First-principles data

Cu2BeGeTe4 (I-4), electrons / HSE06+SOC / largest ratio of power factor to scattering time at room temperature with a thermopower of at least 100 μV/K in magnitude 5.0 ×10¹⁰ W/(m K² s)
monoclinic GaUBr5 (C2/c, no. 15) / r2SCAN+U / bromine 4p occupation number per atom 5.2 / occupied Br 4p band center relative to the valence band maximum -1.97 eV
cubic CdTe2 (100) surface (Pa-3, no. 205) / r2SCAN+rVV10 / γ_surf 0.35 J m⁻²
rhombohedral NbPd2Au (R-3m, no. 166) / LDA / DOS near EF (about ±0.2 eV) 0.749 states/eV per atom / mean Fermi velocity ⟨vF⟩ 5.177 10⁵ m/s
monoclinic YbSiO2(OH)2 (P2_1/c, no. 14) / r2SCAN+rVV10 / mean Bader atomic volume of ytterbium 15.4 Å3 / mean Bader atomic volume of hydrogen 1.3 Å3 / mean Bader atomic volume of silicon 2.9 Å3 / mean Bader atomic volume of oxygen 16.2 Å3
glassy Nb2O5, Bi substituting for Nb, mean over sites / HSE06 (remark: this method missed its lab check; a learned potential made the glass) / vertical defect level above Ev, charge state -2 to -1 0.25 eV / unrelaxed charge transition level, energy below E_CBM, -2 → -1 in the -2 geometry 4.06 eV
DyPd2Ge2 (I4/mmm) / r2SCAN / optical absorption per unit volume of a small spherical particle in water between 400 and 700 nm 24 μm²/μm³ / optical absorption per unit volume of a small spherical particle in water between 700 and 1350 nm 6.5 μm²/μm³
tetragonal AgCu5 (110) surface (P4/mmm, no. 123), 5.6 Å film / PBEsol / DOS near EF (about ±0.2 eV) 0.386 states/eV per atom
monoclinic CaLa3Y2Te6 (C2/m, no. 12) / r2SCAN+rVV10 / EFG Vzz (Ca) 0.13 ×10²¹ V/m² / quadrupole asymmetry parameter for calcium 0.70 / magnitude of CQ(Ca) 0.132 MHz / highest nuclear quadrupole resonance frequency of calcium 0.027 MHz / EFG Vzz (Y) -0.32 ×10²¹ V/m² / quadrupole asymmetry parameter for yttrium 0.15
tetragonal Li2HfZrRh2Ge2 (P-4m2, no. 115) / r2SCAN / ΔHf -0.79 eV/atom
orthorhombic BaAg2SnS4 (I222, no. 23) / r2SCAN / average Ag vibrational frequency ωav 73 cm⁻¹ / average Ba vibrational frequency ωav 74 cm⁻¹ / average Sn vibrational frequency ωav 146 cm⁻¹ / average S vibrational frequency ωav 222 cm⁻¹
AgMg2AlS4 (I-42m) / HSE06 / calculated Eg^dir 3.74 eV / calculated fundamental gap including spin–orbit effects 3.52 eV
double perovskite LiBa2ReO6 / PBEsol / calculated lowest direct bandgap 1.873 eV
Rh2P(100)/NbAs(001) interface / r2SCAN+rVV10 / shortest interatomic distance across the interface 2.52 Å
Al3B3As4Sb2 (P3m1), +1.5% biaxial strain in the (0001) plane, other dimensions held / PBEsol (remark: doubtful: the k-mesh, or the interpolation on it, may be too coarse) / strain-induced change in total energy 3.607 meV/atom / avg. in-plane stress (+ = tension) 1.982 GPa
rhombohedral Zr2V3Mn (R-3m, no. 166) / r2SCAN+SOC / magnetocrystalline anisotropy constant -0.54 MJ/m³ / MAE -0.085 meV per magnetic atom / spin part of the magnetisation 0.20 T
monoclinic In2Ti2O7 (C2/m, no. 12), interstitial H atom, in the growth that favours it most / r2SCAN with HSE06 band edges / formation energy (EF = Eg/2) 0.09 eV
rhombohedral Y2Ni17 (R-3m, no. 166) / r2SCAN / m(Y) -0.09 Bohr magnetons
hexagonal SrCaPt2 (P-6m2, no. 187) / r2SCAN / wavelength of the reflectance dip 530 nm / reflectivity at the dip 26 %
hexagonal NbCuAl (P6_3/mmc, no. 194) / MACE-MPA-0 (machine-learned potential) / lowest Γ-point phonon frequency excluding acoustic modes (imaginary reported as negative) 57.83 cm⁻¹
tetragonal Al (I4/mmm, no. 139) / r2SCAN / Al–Al nearest-neighbor distance 2.79 Å
perovskite KNiF3 (100) surface, top layer NiF2, then KF, from the bulk band edges / HSE06 / CBM depth below vacuum 1.66 eV
monoclinic Mn2AsPO7 (Cm, no. 8) / r2SCAN+SOC / magnetocrystalline anisotropy constant 0.12 MJ/m³ / MAE 0.050 meV per magnetic atom
tetragonal MgHg3Te4 (I-42m, no. 121) / HSE06+SOC / intrinsic conductivity normalised by the relaxation time τ at room temperature 3.7e-05 ×10¹⁸ per Ω m s / intrinsic conductivity normalised by the relaxation time τ at 600 K 0.017 ×10¹⁸ per Ω m s / intrinsic conductivity normalised by the relaxation time τ at 900 K 0.17 ×10¹⁸ per Ω m s
monoclinic Ag3O4 (010) surface (P2_1/c, no. 14), 4.6 Å film / PBEsol / work function Φ 6.35 eV
Ca2Mg2Al15 (R-3m), (10-14) surface / r2SCAN / γ_surf 0.86 J m⁻²
tetragonal W2B (I4/mcm, no. 140), +4.5% uniaxial strain along [100] / HSE06 / V/N 12.4 Å³/atom [measured: unstrained W2B (I4/mcm): volume = 12.26 Å³/atom (diffraction)]
C16H11FeNO5S2 (P-1) / r2SCAN+rVV10 / ΔE_hull 314 meV/atom / atomisation energy per atom 5.18 eV/atom / ρ 1.71 g/cm³
C6H6Li2O6 (C2/m) / HSE06 / calculated electronic band gap 2.41 eV
Ag(001)/Si3N4(10−10) (β-silicon nitride structure) / r2SCAN+rVV10 with HSE06 band edges / Schottky barrier height for electrons 3.90 eV
MnSc2S2Se2 (P1) / PBEsol+DMFT / largest screened d-shell local moment in the paramagnetic phase 4.760 Bohr magnetons / largest instantaneous d-shell moment m_inst 4.786 Bohr magnetons
Y4ScRh5 (P4/mmm) / r2SCAN / Drude plasma energy ħΩ_p 4.32 eV / Fermi-surface rms average of vF 5.72 ×10⁵ m/s / product of resistivity and mean free path 16.5 ×10⁻¹⁶ Ω m² / lowest free-carrier plasma energy 4.17 eV / largest principal plasma frequency 4.61 eV / resistivity × MFP along the best axis 15.3 ×10⁻¹⁶ Ω m²